Simulation summary

At the GGA-PBEsol level, Al2 P1 Sb1 [P3m1] (at 1 GPa) shows a volume of 24.2 Å³ per atom.

According to PET-OMAD-S (machine-learned potential), Ca2AsI [R-3m] has a volume of 29.8 Å³ per atom. In experiments on it, the volume is 31.10 Å³/atom (diffraction).

According to GGA-PBE, Cd2 S3 Zn1 [Imm2] has a volume of 23.8 Å³ per atom.

According to r²SCAN, rock-salt AgBr [Fm-3m] has a volume of 24.2 Å³ per atom. In the lab, it shows a volume of 24.04 Å³/atom (diffraction).